Computed values

1. Y$_{3}$SnH$_{4}$ (P4/mmm, no. 123): r²SCAN energy of formation -0.81 eV/atom
2. Zn$_{2}$OS (P3, no. 143): r²SCAN+rVV10 energy of formation -1.27 eV/atom
3. Ba$_{2}$NbF$_{8}$ (Cm, no. 8): r²SCAN energy of formation -3.80 eV/atom
4. ordered Ga$_{0.25}$Al$_{0.75}$Sb (Pmm2, no. 25): PBEsol energy of formation -0.12 eV/atom
5. Heusler Ni$_{2}$HfAl: r²SCANh energy of formation -0.65 eV/atom; vs experiment: formation enthalpy -232.8 kJ/mol (high-temperature direct synthesis calorimetry)
6. Au$_{4}$Al$_{2}$Sn$_{3}$BiSb$_{2}$ (I$\bar{4}$2m, no. 121): MACE-MPA-0 (machine-learned potential) energy of formation -0.11 eV/atom
7. LaAlF$_{6}$ (Fm$\bar{3}$m, no. 225): r²SCAN energy of formation -4.10 eV/atom
8. Ba2InRuO6 (Fm-3m): r²SCAN energy of formation -2.21 eV/atom